r2SCAN+rVV10 gives Cs3BiU2Se9 (space group P-3m1, #164) a principal EFG component V_zz at the Bi site of 0.97 ×10²¹ V/m², an asymmetry parameter of the electric field gradient at Bi of 0.00, a Bi NQCC (absolute value) of 9.93 MHz and a highest-frequency Bi NQR line of 1.66 MHz.

r²SCAN gives Ba2BiNpO6 (space group C2/m, #12) a net magnetization of 0.0 μ_B/atom.

r²SCAN gives Sr6In5 (space group Immm, #71) a volume per atom of 36 Å3/atom.

r²SCAN predicts that TiCrPd6 (space group P4/mmm) has an ω_p of 2.93 eV, a v_F,rms of 2.30 ×10⁵ m/s, a λ × ρ_0 of 15.3 ×10⁻¹⁶ Ω m², a plasma frequency along the direction where it is lowest of 2.63 eV, a highest plasma frequency ω_p in any direction of 3.06 eV and a figure of merit ρλ along the optimal transport axis of 13.9 ×10⁻¹⁶ Ω m².

r2SCAN+SOC gives InSe3 (space group P1, #1) (remark: The undoped crystal's own electrons and holes change the coefficient by 10 μV/K or more up to 10¹⁹ per cm³ at 900 K, and the second set's often at heavier doping and lower temperature too. Those values, of which some even have their sign reversed, hang on the gap, and on giving electrons and holes the same relaxation time. r2SCAN usually makes a gap too narrow. HSE06 gives these bands a gap of 1.38 eV) an undoped electrical conductivity over relaxation time along the best-conducting direction at 600 K of 0.0026 ×10¹⁸ per Ω m s, an undoped electrical conductivity over relaxation time along the best-conducting direction at 900 K of 0.077 ×10¹⁸ per Ω m s, a relaxation-time-normalized conductivity at 600 K (undoped, second-highest principal value) of 0.0016 ×10¹⁸ per Ω m s, a relaxation-time-normalized conductivity at 900 K (undoped, second-highest principal value) of 0.047 ×10¹⁸ per Ω m s, a lowest principal conductivity over scattering time at 600 K without doping of 0.00084 ×10¹⁸ per Ω m s and a lowest principal conductivity over scattering time at 900 K without doping of 0.025 ×10¹⁸ per Ω m s.

r²SCAN predicts that Hf2ZrRh (space group P4/mmm, #123) has a σ_abs/V for a small spherical nanoparticle in water at λ = 400–700 nm of 17 μm²/μm³ and a σ_abs/V for a small spherical nanoparticle in water at λ = 700–1350 nm of 4.7 μm²/μm³.

r2SCAN with HSE06 band edges predicts that a Ti interstitial (Ti_i) in dolomite-type barium titanium borate (remark: further charges may be stable; The perfect crystal gains by a distortion that a defect or a carrier set off in another calculation, so it is probably unstable at 0 K, and these numbers are for the undistorted form) has a zero-phonon transition energy for hole capture by the q = +3 defect of 2.52 eV, a d_FC (hole capture, initial charge state +3) of 1.01 eV, a mean energy of the phonons coupled to hole capture by a centre of charge +3 of 89 meV, a lower-bound Huang-Rhys factor for capture of a hole by the defect with charge +3 of 11.4, a classical barrier ΔE_b for non-radiative hole capture in the +3 charge state of 0.56 eV and a luminescence peak if a centre of charge +3 captures a hole radiatively of 1.51 eV.

r2SCAN+rVV10 with HSE06 band edges gives the NbC (100)–single-layer PbI2 interface (remark: this method failed a lab check: a barrier's change between two contacts, against spectra) a Schottky barrier height for holes of 3.039 eV.

GGA-PBEsol predicts that Cs2MgSnTe4 (space group I-42m, #121) has an elastic modulus C13 of 7.67 GPa, an elastic modulus C33 of 44.90 GPa, an elastic modulus C44 of 8.20 GPa, a Poisson's ratio (Hill) of 0.274, an isotropic aggregate V_P of 2.385 km/s and a transverse wave speed c_T in a polycrystalline solid of 1.331 km/s.

HSE12s+SOC gives orthorhombic platinum monogermanide (+1.5% biaxial strain in the (100) plane) a volume per atom of 16 Å3/atom. Experiment gives unstrained PtGe (Pnma) a volume of 16.14 Å³/atom (diffraction).

r2SCAN+rVV10 gives a chemically disordered alloy of Zn0.067Pb0.933Te (space group Fm-3m, #225) (remark: The cell didn't keep the structure that is given, since its atoms moved up to 1.3 Å from their sites, so its values are those of a distorted form) a volume per atom of 34 Å3/atom.

GGA-PBEsol gives a neutral N interstitial (N_i) in Hf3GaN (space group Cmcm, #63) (30-atom cell, from the pure elements) a defect formation energy of -1.5 eV.

r2SCAN+SOC predicts that LaAuSb2 (space group P4/nmm, #129) (remark: The undoped crystal's own electrons and holes change the coefficient by 10 μV/K or more up to 10²¹ per cm³ at 300 K, up to 10²¹ at 600 K and up to 10²¹ at 900 K, and the second set's often at heavier doping and lower temperature too. Those values, of which some even have their sign reversed, hang on the overlap, and on giving electrons and holes the same relaxation time. r2SCAN can close a real gap. HSE06 gives these bands no gap) has a σ_a/τ (undoped, 300 K) of 530 ×10¹⁸ per Ω m s, a σ_a/τ (undoped, 600 K) of 520 ×10¹⁸ per Ω m s, a σ_a/τ (undoped, 900 K) of 510 ×10¹⁸ per Ω m s, an undoped conductivity σ along lattice vector c divided by scattering time τ at room temperature of 36 ×10¹⁸ per Ω m s, an undoped conductivity σ along lattice vector c divided by scattering time τ at 600 K of 38 ×10¹⁸ per Ω m s and an undoped conductivity σ along lattice vector c divided by scattering time τ at 900 K of 40 ×10¹⁸ per Ω m s.

r²SCAN predicts that SrIr2In5 (space group Immm) has a R(450 nm) of 45 %, a R(550 nm) of 59 %, a R(633 nm) of 57 % and a R(650 nm) of 57 %.

r2SCAN+rVV10 gives PtAsS4 (space group C2/m, #12) (at 600 K) a 50% quantile of the κ_L-weighted phonon frequency distribution of 58 cm⁻¹ and a 90% quantile of the κ_L-weighted phonon frequency distribution of 142 cm⁻¹.

r2SCAN+rVV10 predicts that SrAg2Se2 (space group P-3m1) has an electron occupation of the 4d subshell per silver atom of 9.9, a barycentre of the filled part of the Ag 4d band referenced to the valence band edge E_v of -3.52 eV, an electron occupation of the 4p subshell per selenium atom of 5.2 and a barycentre of the filled part of the Se 4p band referenced to the valence band edge E_v of -2.54 eV.

r2SCAN+rVV10 predicts that PbSnS3 (space group Pnma) has an electron occupation of the 6s subshell per lead atom of 1.9, a barycentre of the filled part of the Pb 6s band referenced to the valence band edge E_v of -6.84 eV, an electron occupation of the 6p subshell per lead atom of 1.5, an electron occupation of the 5s subshell per tin atom of 1.2, a barycentre of the filled part of the Sn 5s band referenced to the valence band edge E_v of -8.14 eV and an electron occupation of the 5p subshell per tin atom of 2.0.

r²SCAN predicts that LuCuS2 (space group Pnma, #62) (at 300 K) has a κ_ph ∥ a of 1.8 W/(m K), a phonon thermal conductivity along b of 2.4 W/(m K) and a LTC along the c-axis of 1.7 W/(m K).

r²SCAN predicts that the (113) surface of NdNi2Bi2 (space group P4/nmm) (no spin) has a surface energy per unit area of 0.7 J/m^2.

r²SCAN predicts that an Al–La defect pair (Al_Zr–La_Zr) in ordered Hf0.5Zr0.5O2 (space group Pc, #7) (an ordered alloy) has an E_bind (positive means attraction) for (Al_Zr–La_Zr)²⁻ formed from Al_Zr⁻ + La_Zr⁻ of 0.19 eV.

DD-RSH-CAM predicts that Ca vacancy in CaSi(BO3)2 (space group R-3) has a transition level ε(+/0) measured from the VBM of 2.91 eV, a donor ionization energy (+/0) of 7.36 eV, an acceptor ionization energy (0/-) of 3.01 eV, a transition level ε(0/-) measured down from the CBM of 7.25 eV, a transition level ε(-/2-) measured from the VBM of 3.24 eV and a transition level ε(-/2-) measured down from the CBM of 7.02 eV.

r²SCAN predicts that Ti3C2P (space group P63/mmc) has a heat of formation of -1.1 eV/atom.

HSE predicts that Ta2PtSe6 (space group C2/m, #12) has a maximum absolute site-projected moment within Ta spheres of 0.22 Bohr magnetons.

r²SCAN gives AgZnVO4 (space group I-4, #82) a largest linear electro-optic coefficient of 3.76 pm/V, a maximum electro-optic figure of merit n³r of 28.3 pm/V and a maximum n³r/ε with ε along the applied field of 3.52 pm/V.

r2SCAN+SOC predicts that HfMn6Co6 (space group Immm, #71) has a spin-only magnetisation of 2.07 T.

r²SCAN predicts that Na3Ca4(PO4)3(TeO3) (space group P6_3, #173) has a band gap pressure coefficient of -1.8 meV/GPa, a calculated band gap volume deformation potential of 0.12 eV, a calculated a_V (lowest direct gap) of 0.22 eV and a K of 68.5 GPa.

r2SCAN+rVV10 predicts that Y2Sc4Se9 (space group P-3c1, #165) has a volume per atom of 25 Å3/atom.

r²SCAN gives orthorhombic cesium alanate a Cs a-axis RMS displacement at 298 K of 0.191 Å, a Cs rms displacement from equilibrium along b, ⟨u_b²⟩^(1/2), at 298 K of 0.220 Å, an rms thermal displacement of Cs atoms parallel to c at 298 K of 0.200 Å, an Al a-axis RMS displacement at 298 K of 0.207 Å, an Al rms displacement from equilibrium along b, ⟨u_b²⟩^(1/2), at 298 K of 0.214 Å and an rms thermal displacement of Al atoms parallel to c at 298 K of 0.203 Å.

r²SCAN predicts that Ba2Au6ZnBi (space group C2/m) has an ω_p of 3.38 eV, a v_F,rms of 5.97 ×10⁵ m/s, a λ × ρ_0 of 28.4 ×10⁻¹⁶ Ω m², a plasma frequency along the direction where it is lowest of 2.01 eV, a highest plasma frequency ω_p in any direction of 4.21 eV and a figure of merit ρλ along the optimal transport axis of 19.3 ×10⁻¹⁶ Ω m².

r²SCAN predicts that Mg8Zn2Ga (space group C2/m, #12) has a Ga NQCC (absolute value) of 11.5 MHz and a highest-frequency Ga NQR line of 6.44 MHz.

r2SCAN+U gives Ba2PbPuO6 (space group Fm-3m, #225) a principal EFG component V_zz at the Ba site of 0.30 ×10²¹ V/m², an asymmetry parameter of the electric field gradient at Ba of 0.00, a Ba NQCC (absolute value) of 1.68 MHz, a highest-frequency Ba NQR line of 0.842 MHz, a principal EFG component V_zz at the Pb site of 0.78 ×10²¹ V/m² and an asymmetry parameter of the electric field gradient at Pb of 0.00.

r²SCAN predicts that Rh2FeIn (space group P4/mmm) has a NN Rh–Fe separation of 2.61 Å and a NN Rh–In separation of 2.77 Å.